At the HSE06 hybrid DFT level, Ca11F72LaPd11Y [P1] shows a calculated band gap of 4.27 eV.

According to r2SCAN meta-GGA, TaNi2Pt intermetallic [I-4m2] has an electronic density of states at the Fermi level N(E_F) of 0.41 per eV per atom.

At the DFT (PBEsol) level, UFe2P2 (uranium iron phosphide) [P4/nmm] (remark: without LO-TO splitting) shows a highest Γ-point phonon frequency of 465 cm⁻¹.

According to HSE06 hybrid DFT, K2CuCl5 (potassium copper chloride) [I4mm] has a calculated direct band gap of 1.11 eV.

At the r2SCAN meta-GGA level, Y3AuAl3Sn2 intermetallic [P-62m] shows an elastic stiffness constant C11 of 109 GPa, an elastic stiffness constant C12 of 63.1 GPa, an elastic stiffness constant C13 of 54.9 GPa, an elastic stiffness constant C33 of 152 GPa and an elastic stiffness constant C44 of 57.0 GPa.

At the r2SCAN+U level, Na2Fe3F8 (sodium iron fluoride) [C2/m] shows a ΔH_f of -2.65 eV atom⁻¹.

At the r2SCAN meta-GGA level, Co4Rh intermetallic [I4/m] shows an average Bader volume per Co atom of 10.8 Å3 and an average Bader volume per Rh atom of 15.1 Å3.

According to r2SCAN meta-GGA, a neutral Sc vacancy in Sc11Ge10 [I4/mmm] (site 16n at 0 0.33 0.4, Sc-rich) has an E_f (unrelaxed) of 2.79 eV and a total magnetic moment change ΔM of 0.0 Bohr magnetons.

According to r2SCAN meta-GGA, Ho6Ni2Sn intermetallic [Immm] has an imaginary dielectric function ε_2 (interband only) at 3 eV of 12 and an imaginary dielectric function ε_2 (interband only) at 5 eV of 5.9.

According to r2SCAN meta-GGA, Mg3TiPd2 [Fd-3m] has a modulus of the titanium nuclear quadrupole coupling e²Qq/h of 24.1 MHz, a highest pure quadrupole resonance frequency of titanium of 5.17 MHz, a principal component of the electric field gradient at the palladium site of -4.68 ×10²¹ V/m², an EFG asymmetry parameter η at the Pd site of 0.00, a modulus of the palladium nuclear quadrupole coupling e²Qq/h of 74.7 MHz and a highest pure quadrupole resonance frequency of palladium of 22.4 MHz.

At the r2SCAN meta-GGA level, LaPd5Sb (lanthanum palladium antimonide) [R-3] shows a calculated band gap of 0.00 eV.

According to r2SCAN+rVV10, Pa2SnS6 (protactinium tin sulfide) [C2/c] has an elastic stiffness constant C44 of 8.9 GPa, an elastic stiffness constant C55 of 10.6 GPa, an elastic stiffness constant C66 of 17.2 GPa, an elastic stiffness constant C15 of -2.4 GPa, an elastic stiffness constant C25 of -15.9 GPa and an elastic stiffness constant C35 of -14.9 GPa.

According to r2SCAN+rVV10, BiS3Sb [Pnma] has a compression modulus of 34 GPa.

At the r2SCAN + spin-orbit coupling level, holes in strontium ye'elimite (Sr4Al6O12(SO4)) [I-43m] shows a Seebeck coefficient (1e+18 cm⁻³ doping, 900 K) of 723 uV/K, a Seebeck coefficient (1e+19 cm⁻³ doping, 900 K) of 525 uV/K, a Seebeck coefficient (1e+20 cm⁻³ doping, 900 K) of 328 uV/K and a Seebeck coefficient (1e+21 cm⁻³ doping, 900 K) of 142 uV/K.

At the r2SCAN + spin-orbit coupling level, MnNi4Rh [C2/m] shows a spin-only magnetisation of 1.21 T.

According to SCAN, AlB2-type tantalum diboride [P6/mmm] has a ΔH_f of -0.60 eV atom⁻¹. As measured, it has a formation enthalpy of -209.2 kJ/mol (298 K).

At the DFT (PBEsol) level, KLiO [F-43m] (on the lattice of LiAgO) shows a lowest ω_opt(Γ) (< 0 if imaginary) of 267.4 cm⁻¹.

According to r2SCAN+U, SrMn(BO3)2 [R-3] has an elastic stiffness constant C11 of 291 GPa, an elastic stiffness constant C12 of 78.9 GPa, an elastic stiffness constant C13 of 83.5 GPa, an elastic stiffness constant C33 of 132 GPa, an elastic stiffness constant C44 of 42.2 GPa and an elastic stiffness constant C14 of 20.6 GPa.

At the HSE06 hybrid DFT level, CdS4Se2Zn5 [P3m1] shows a calculated minimum direct band gap of 2.524 eV.

According to r2SCAN with HSE06 band edges, a film of Sc on BeTe(110) (remark: this method failed a lab check: a barrier's change between two contacts on one III–V crystal; this method failed a lab check: a barrier's change between two nitrides or other such compounds on Si or Ge) has a Schottky barrier to the conduction band of 1.17 eV and a Schottky barrier to the valence band of 1.24 eV.

According to r2SCAN shifted to the HSE06 gap + spin-orbit coupling, CaCoNpO6 (calcium cobalt neptunium oxide) [P-31c] has a refractive index at 589 nm (E ⊥ c) of 2.49 and a refractive index n_c at 589 nm of 2.14.

According to r2SCAN meta-GGA, ordered ScGa2.5Al0.5 [Pbam] has an electronic density of states at the Fermi level N(E_F) of 0.40 per eV per atom.

At the r2SCAN meta-GGA level, AlCsSSe [Ama2] (under uniaxial strain of +0.5% in the [001] direction) shows a lowest ω_opt(Γ) (< 0 if imaginary) of 28.32 cm⁻¹, a mean high-frequency relative permittivity of 3.170 and a n_∞ (orientational average) of 1.780.

According to r2SCAN+rVV10, Ba2InSe4 [P-1] has a ΔH_f of -1.67 eV atom⁻¹.

At the r2SCAN+rVV10 level, MgHgTe2 [R3m] shows a specific isochoric heat capacity c_v at T = 298 K of 0.200 J g⁻¹ K⁻¹.

At the r2SCAN+rVV10 level, a (100) slab of CaIrNiP2 (calcium iridium nickel phosphide) [I-4m2] (thickness t = 3.9 Å) shows a surface energy σ of 1.27 J m-2.

At the HSE06 + spin-orbit coupling level, holes in Ba3P14 (barium phosphide) [P21/c] shows a maximum power factor divided by relaxation time at 300 K of 7.4 ×10¹⁰ W/(m K² s), a maximum power factor divided by relaxation time at 600 K of 11 ×10¹⁰ W/(m K² s) and a maximum power factor divided by relaxation time at 900 K of 13 ×10¹⁰ W/(m K² s).

At the HSE06 hybrid DFT level, Cu3VSe2S2 [Cmm2] shows a minimum vertical separation between the two lowest conduction bands near the CBM (HSE06, up to 5 eV) of 0.16 eV and a heavier-carrier mean m* from HSE06 of 2.20 m_e.

According to r2SCAN+rVV10, Sr2IrGa intermetallic [R3m] has a N(E_F) with SOC of 0.63 per eV per atom.

At the r2SCAN meta-GGA level, monoclinic barium carbonate shows a principal component of the electric field gradient at the barium site of 4.97 ×10²¹ V/m², an EFG asymmetry parameter η at the Ba site of 0.80, a modulus of the barium nuclear quadrupole coupling e²Qq/h of 28.4 MHz, a highest pure quadrupole resonance frequency of barium of 15.6 MHz, a principal component of the electric field gradient at the carbon site of 3.02 ×10²¹ V/m² and an EFG asymmetry parameter η at the C site of 0.02. In the lab, BaCO3 (Pnma) shows a field gradient asymmetry of 0.33 (for Ba, by nuclear magnetic resonance) and a quadrupole coupling of 17.4 MHz (for Ba, for ¹³⁷Ba, by nuclear magnetic resonance).

According to r2SCAN with HSE06 band edges, the Si self-interstitial (Si(i)) in kyanite (Al2O5Si) has a trap level E_t − E_v (+4/+2) of 3.87 eV, a trap depth E_c − E_t (+4/+2) of 3.83 eV, a trap level E_t − E_v (+2/0) of 5.10 eV, a trap depth E_c − E_t (+2/0) of 2.60 eV, a trap level E_t − E_v (0/-2) of 6.24 eV and a trap depth E_c − E_t (0/-2) of 1.46 eV.

At the r2SCAN+rVV10 level, tetragonal europium(III) vanadate [I41/amd] shows a mean atomic volume of 13.8 Å3/atom.